Calculations on In2B3As2Sb3 [R3m] with r2SCAN+SOC yield a formation energy of 0.23 eV/atom.
In the lab, CoGa3 (P42/mnm) shows a formation enthalpy of -117.6 kJ/mol (powder, 298 K, direct synthesis calorimetry). Calculations on CoGa3 [P42/mnm] with PBE yield a formation energy of -0.26 eV/atom.
With AM05, we obtain for Sr2MnNbO6 [Fm-3m] (started as Fm-3m) (remark: doubtful: it includes the strain energy of another functional's geometry) a formation energy of -2.60 eV/atom.
Calculations on KCdCO3F [P-6m2] with SevenNet-l3i5+D3(BJ) (machine-learned potential) yield a formation energy of -1.81 eV/atom.
With r²SCAN, we obtain for OsZn3 [P63/mmc] a formation energy of 0.09 eV/atom.
With PBEsol, we obtain for Ca4Pt2FeNiN2 [I4/mmm] a formation energy of -0.70 eV/atom.
With r²SCAN, we obtain for WCrRhIr [Pmmm] a formation energy of -0.17 eV/atom.
With r²SCAN, we obtain for Pu2Rh2In [P4/mbm] a formation energy of -0.66 eV/atom.
In experiments on PuO2 (Fm-3m), the formation enthalpy is -1058.4 kJ/mol (298 K). Calculations on PuO2 [Fm-3m] with r²SCAN yield a formation energy of -3.58 eV/atom.
Calculations on YSe2 [P4/nmm] with r²SCAN yield a formation energy of -1.79 eV/atom.
Calculations on MnAl2 [P4/mmm] (no spin) with r²SCAN yield a formation energy of -0.04 eV/atom.
With r²SCAN, we obtain for Ca3CdZn2N2As2 [Pm] a formation energy of -0.78 eV/atom.
Calculations on CuZr3N4 [I4/mmm] with HSE06 yield a formation energy of -1.32 eV/atom.
When Mo3Ga (Pm-3n) is measured, the formation enthalpy is -66.4 kJ/mol (powder, high-temperature direct synthesis calorimetry). With vdW-DF3-opt2, we obtain for A15 Mo3Ga a formation energy of -0.15 eV/atom.
Calculations on Sc5Cu2Sb [I4/mcm] with r²SCAN yield a formation energy of -0.47 eV/atom.
With r²SCAN, we obtain for BaPtGa4 [Pmma] a formation energy of -0.56 eV/atom.
Calculations on VSiSb [P4/nmm] with PET-MAD-S 1.6 (machine-learned potential) yield a formation energy of -0.25 eV/atom.
Calculations on Ce2Hf2O5Se2 [I4/mmm] with r²SCAN yield a formation energy of -3.32 eV/atom.
Calculations on Ba3Rh3In [Cmcm] with r²SCAN yield a formation energy of -0.35 eV/atom.
With r²SCAN, we obtain for Hf2N2Te [P-3m1] a formation energy of -1.63 eV/atom.
With r²SCAN, we obtain for BaSrMgGa [F-43m] a formation energy of -0.19 eV/atom.
With r²SCAN, we obtain for Sr3ReO6 [P21/c] a formation energy of -2.68 eV/atom.
With r²SCAN, we obtain for Zn2OF2 [Ibam] a formation energy of -2.12 eV/atom.
Calculations on Ba3Ga3As [Imm2] with r²SCAN yield a formation energy of -0.73 eV/atom.
Calculations on LaScC [Pmmn] with PBEsol yield a formation energy of -0.30 eV/atom.
With MACE-MPA-0 (machine-learned potential), we obtain for Sr2Zr2N5 [P4/mmm] a formation energy of -0.77 eV/atom.
With SevenNet-0 (machine-learned potential), we obtain for LaMnPdSb2 [P4/nmm] a formation energy of -0.65 eV/atom.
In experiments on Co2TiGe (Fm-3m), the formation enthalpy is -237.2 kJ/mol (powder, 298 K, high-temperature direct synthesis calorimetry). Calculations on Co2TiGe [P63/mmc] with r²SCAN yield a formation energy of -0.34 eV/atom.
With SevenNet-l3i5 (machine-learned potential), we obtain for BaSbO3 [C2/m] a formation energy of -2.03 eV/atom.
Calculations on CsCuHfS3 [Cmcm] with r²SCAN yield a formation energy of -1.49 eV/atom.
With r²SCAN, we obtain for Sr3Mg2In9 [Immm] a formation energy of -0.44 eV/atom.
With LDA, we obtain for Ag2LiRhH6 [Fm-3m] a formation energy of -0.10 eV/atom.